Computed values

[r2SCAN+U shifted to the HSE06 gap] V4O3F9 in P1: refractive index at long wavelengths = 1.93, electronic permittivity = 3.71, refractive index at 589 nm = 2.08, birefringence at long wavelengths = 0.237, birefringence at 589 nm = 0.317, onset of direct absorption at 1 per μm = 2.63 eV
[HSE06] cubic Ba2BiTaO6: calculated smallest direct gap = 3.652 eV; vs lab value: Ba2BiTaO6 (R-3): band gap = 3.2 eV (film, 40 nm, optical absorption)
[HSE06] Mg2AlTaN4 in Pmn21: calculated least direct gap = 4.85 eV, calculated band gap with spin-orbit coupling = 4.59 eV
[r2SCAN] Ca4ScPd5 in P4/mmm: plasma frequency = 4.44 eV, rms Fermi velocity = 6.25 ×10⁵ m/s, resistivity times mean free path = 17.0 ×10⁻¹⁶ Ω m², lowest plasma frequency = 3.91 eV, highest plasma frequency = 4.68 eV, resistivity times mean free path along best axis = 15.1 ×10⁻¹⁶ Ω m²